Benchmark for ilmenite-type MgTiO3

Longitudinal speed of sound
- calculated, r²SCAN+D3(BJ): 8.923 km/s
- calculated, PET-OMAD-S (machine-learned potential): 8.527 km/s
- calculated, PBEsol: 8.686 km/s
- calculated, SevenNet-0 (machine-learned potential): 8.271 km/s
- calculated, PET-MAD-S 1.6+D3(BJ) (machine-learned potential): 8.707 km/s
- calculated, PET-MAD-S 1.6 (machine-learned potential): 8.608 km/s
- calculated, LDA: 8.817 km/s
- calculated, PBE: 8.472 km/s
- calculated, r2SCAN: 8.926 km/s
- calculated, rigid-ion Morse (force field): 8.454 km/s
- calculated, PET-OMat-S (machine-learned potential): 8.452 km/s
- measured: 8.38 km/s (ilmenite structure, polycrystal)

Lattice thermal conductivity at 300 K
- calculated, Boltzmann equation in r²SCAN: 12 W/(m K)
- calculated, Boltzmann equation in the hybrid HSE06, by the Boltzmann equation in HSE06: 11.14 W/(m K)
- calculated, PET-MAD-S 1.6 (machine-learned potential): 11.82 W/(m K)
- calculated, PBEsol: 11.11 W/(m K)
- calculated, r2SCAN: 12 W/(m K)
- calculated, Boltzmann equation in r²SCAN+rVV10: 13 W/(m K)
- calculated, Boltzmann equation in r²SCAN+U: 12.2 W/(m K)
- calculated, Boltzmann equation in the hybrid HSE06: 11.1 W/(m K)
- calculated, PET-OMat-S (machine-learned potential): 8.909 W/(m K)
- measured: 7.53 W/(m K) (thermal conductivity, commercial dielectric ceramic grade)
- measured: 6.7 W/(m K) (thermal conductivity, ceramic, 298 K, 1.7% porosity)

Lattice constant a
- calculated, PBE: 5.096 Å
- calculated, LDA: 5 Å
- calculated, revPBE+D3: 5.06 Å
- calculated, vdW-DF-cx: 5.063 Å
- calculated, r2SCAN: 5.054 Å
- calculated, BEEF-vdW: 5.112 Å
- calculated, HSE06: 5.043 Å
- calculated, SCAN: 5.04 Å
- calculated, PBEsol: 5.05 Å
- calculated, PBE0: 5.043 Å
- calculated, BLYP: 5.128 Å
- calculated, AM05: 5.055 Å
- calculated, r²SCAN0: 5.021 Å
- calculated, B3LYP: 5.074 Å
- measured: 5.086 Å (geikielite)
- measured: 5.054 Å (geikielite, ilmenite type, 299 K, X-ray diffraction)
- measured: 5.055 Å (ilmenite-type rhombohedral, powder XRD)

Density
- calculated, HSE06+D3: 4.03 g/cm³
- calculated, r²SCAN+rVV10: 3.93 g/cm³
- calculated, HSE06: 3.92 g/cm³
- calculated, HSEsol: 4 g/cm³
- calculated, rev-vdW-DF2: 3.862 g/cm³
- calculated, r²SCAN+U: 3.89 g/cm³
- calculated, PBE0: 3.92 g/cm³
- calculated, vdW-DF3-opt2: 3.88 g/cm³
- calculated, LDA: 4.029 g/cm³
- calculated, r²SCANh: 3.93 g/cm³
- calculated, r2SCAN: 3.9 g/cm³
- calculated, optB86b-vdW: 3.87 g/cm³
- calculated, PBEsol: 3.912 g/cm³
- calculated, PBE: 3.793 g/cm³
- measured: 4 g/cm³
- measured: 3.85 g/cm³
- measured: 3.89 g/cm³
- measured: 3.91 g/cm³ (single crystal, synthetic crystals, specific gravity)

Highest zone-center phonon (calculated without LO-TO splitting)
- calculated, HSE06: 727 cm⁻¹
- calculated, r2SCAN: 717 cm⁻¹
- calculated, PBEsol: 702.1 cm⁻¹
- calculated, BEEF-vdW: 689 cm⁻¹
- calculated, r²SCAN+D4: 722 cm⁻¹
- calculated, SCAN: 723 cm⁻¹
- calculated, r²SCANh: 729 cm⁻¹
- calculated, PBE: 689.1 cm⁻¹
- calculated, rVV10: 687 cm⁻¹
- calculated, optB86b-vdW: 703 cm⁻¹
- calculated, PET-OMat, harmonic, on a structure that the potential relaxed and DFT didn't: 689 cm⁻¹
- calculated, LDA: 718 cm⁻¹
- calculated, MACE-MPA-0 (machine-learned potential): 698 cm⁻¹
- calculated, revPBE: 680 cm⁻¹
- measured: 714 cm⁻¹ (powder, 293 K, Raman spectroscopy)

Transverse speed of sound
- calculated, PET-MAD-S 1.6 (machine-learned potential): 4.848 km/s
- calculated, SevenNet-0 (machine-learned potential): 4.452 km/s
- calculated, rigid-ion Morse (force field): 4.571 km/s
- calculated, LDA: 4.848 km/s
- calculated, PBEsol: 4.795 km/s
- calculated, PET-MAD-S 1.6+D3(BJ) (machine-learned potential): 4.891 km/s
- calculated, PET-OMAD-S (machine-learned potential): 4.723 km/s
- calculated, PBE: 4.704 km/s
- calculated, r2SCAN: 4.979 km/s
- calculated, PET-OMat-S (machine-learned potential): 4.692 km/s
- calculated, r²SCAN+D3(BJ): 4.975 km/s
- measured: 4.49 km/s (ilmenite structure, polycrystal)

Static dielectric constant
- calculated, revPBE+D3: 18.7
- calculated, B3LYP: 19.1
- calculated, HSEsol: 17.2
- calculated, HSE06: 18
- calculated, LDA: 17.75
- calculated, PBE0: 18
- calculated, PBEsol: 18.75
- calculated, revPBE: 21.1
- calculated, r²SCAN0: 16.7
- calculated, r2SCAN: 17.94
- calculated, r²SCANh: 17.4
- calculated, PBE: 19.8
- calculated, r²SCAN+D3: 17.5
- calculated, RPBE: 21.4
- measured: 16 (microwave circulator material)
- measured: 17

Band gap
- calculated, r²SCAN0, on the r²SCAN structure: 6.39 eV
- calculated, BLYP: 3.51 eV
- calculated, r2SCAN: 4.06 eV
- calculated, PBEsol: 3.59 eV
- calculated, GW (G0W0 from PBEsol): 5.77 eV
- calculated, TPSS: 3.69 eV
- calculated, PBE0: 6.01 eV
- calculated, vdW-DF-cx: 3.62 eV
- calculated, r²SCAN+DMFT at 600 K, paramagnetic, on the r²SCAN structure: 5.50 eV
- calculated, PBEsol with its own U and V, on the r²SCAN structure: 4.85 eV
- calculated, LDA: 3.56 eV
- calculated, mBJ: 4.56 eV
- calculated, HSE06: 5.31 eV
- calculated, DD-r²SCANH, on the r²SCAN structure: 6.18 eV
- measured: 3.7 eV (298 K)

Volume
- calculated, rigid-ion Morse (force field): 10.57 Å³/atom
- calculated, HSE06: 10.18 Å³/atom
- calculated, LDA: 9.923 Å³/atom
- calculated, revPBE: 10.75 Å³/atom
- calculated, PBEsol, at 300 K with vibrations, on the crystal relaxed again in that: 10.34 Å³/atom
- calculated, PBEsol+U: 10.4 Å³/atom
- calculated, PET-MAD-S 1.6 (machine-learned potential): 10.22 Å³/atom
- calculated, r²SCAN0: 10.03 Å³/atom
- calculated, HSEsol: 9.97 Å³/atom
- calculated, PBEsol: 10.2 Å³/atom
- calculated, PBE: 10.52 Å³/atom
- calculated, LDA+U: 10.16 Å³/atom
- calculated, PBE0: 10.18 Å³/atom
- calculated, r2SCAN: 10.23 Å³/atom
- measured: 10.25 Å³/atom (diffraction)

Entropy at 300 K
- calculated, PET-OMAD-S (machine-learned potential): 76.45 J/(K mol MgTiO3)
- calculated, PBEsol: 75.1 J/(K mol MgTiO3)
- calculated, r2SCAN: 72.05 J/(K mol MgTiO3)
- measured: 74.52 J/(mol K) (standard entropy, 298 K)
- measured: 74.56 J/(mol K) (standard entropy, 298.15 K, low-temperature calorimetry)
- measured: 74.65 J/(mol K) (standard entropy, 298.15 K, adiabatic calorimetry)